compound, space group, case, experimental value, functional, atomic volume [Å^3/atom]
trigonal B4Al2PSb5, "P3m1, no. 156", -, -, PET-OMAD-S (machine-learned potential), 19.8
orthorhombic La12Ga5Sn, "Immm, no. 71", -, -, r²SCAN, 32.3
orthorhombic Ba2Zn2Bi3, "Cmcm, no. 63", -, -, r²SCAN+rVV10, 31.3
orthorhombic NbW2Pt2Al4, "C222, no. 21", at 4 GPa, -, PBEsol, 15.1
Rb3SrNi2F9, P-3m1, -, -, r²SCAN+U, 15.6
V8W3Al, R3m, -, -, r²SCAN, 14.0
rhombohedral Ga4PAs2Sb, "R3m, no. 160", -, -, LDA, 22.8
triclinic C4N5S3, "P-1, no. 2", at 2 GPa, "C4N5S3 (P-1) at ambient pressure: volume 14.26 Å³/atom (293 K, diffraction)", r²SCAN+D3(BJ)-ATM, 12.5
r-BN, "R3m, no. 160", +3% uniaxial strain along [11-20], unstrained BN (F-43m): volume 5.91 Å³/atom (diffraction), rev-vdW-DF2, 9.0
SmNi2Si2, I4/mmm, -, volume 15.30 Å³/atom (diffraction), r²SCAN, 15.2
hexagonal SrPdZn, "P-6m2, no. 187", -, -, r²SCAN, 24.0
C6H12N2O6P2Zn2, P21/c, -, "volume 9.27 Å³/atom (150 K, diffraction)", r²SCAN+rVV10, 9.0
rhombohedral LiBiS2, "R-3m, no. 166", -, -, r²SCAN, 21.5
orthorhombic CaYCuTe2S, "Cmcm, no. 63", -, -, r²SCAN, 25.2
cubic InPd, "Pm-3m, no. 221", -, -, HSE06, 17.5
K2SiAs2, Ibam, -, -, r²SCAN, 29.6